Computed values

Calculations on TiTaVAl5 in P4/mmm with DFT-LDA (remark: doubtful: it includes the strain energy of another functional's geometry) yield a formation energy per atom of -0.3 eV atom⁻¹.

With Boltzmann equation in PET-MAD (on a structure that the potential relaxed and DFT didn't), we obtain for SrRh2O4 in P2/m (temperature: 300) an orientationally averaged κph at T = 300 K from the BTE with MLIP force constants of 16.50 W m-1 K-1, a phonon thermal conductivity in the direction of highest conductivity at 300 K from Boltzmann transport calculations with an ML potential of 25.30 W m-1 K-1, a lowest principal lattice thermal conductivity (LTC) at 300 K from a phonon BTE calculation with a machine learning potential (MLP) of 6.50 W m-1 K-1, a κL anisotropy (max/min) at 300 K from the phonon BTE with an ML potential of 3.92, an isotropic average of κl at 300 K in the absence of isotopic disorder (MLFF-based Boltzmann transport calculation) of 16.60 W m-1 K-1 and a mean frequency-normalised phonon linewidth at 300 K from MLIP-based Boltzmann transport of 1.0 %.

Calculations on NaCaAs in P4/nmm with DFT (PBEsol) yield a lowest zone-centre optic mode frequency (negative when imaginary) of -50.34 cm-1.

Calculations on LuNiSi2 in Immm with r2SCAN meta-GGA yield a net spin moment of 0.0 μ_B/atom.

With r2SCAN+rVV10, we obtain for Ca2Ge2ICl5 in P-3m1 a volume of 29 Å³/atom.

Calculations on B1 rubidium iodide with DFT (PBEsol) yield a ν_VRH of 0.294, a longitudinal sound velocity vl (polycrystalline) of 2.232 km/s, a speed of sound (shear waves, polycrystal) of 1.206 km/s and a Debye temperature ΘD from the average sound velocity of 109.9 K. As measured, it has a Poisson's ratio of 0.303 (isotropic average of measured elastic constants), a longitudinal speed of sound of 2.245 km/s (298 K), a transverse speed of sound of 1.16 km/s (B1, polycrystal) and a Debye temperature of 103 K.

Calculations on La4BiO4(SO4)(OH)S2 in Pc with HSE06 hybrid DFT yield a calculated minimum vertical gap between the valence and conduction bands of 2.05 eV.

With AM05, we obtain for CuZnSe2 in Pmc21 a calculated Eg of 0.0 eV.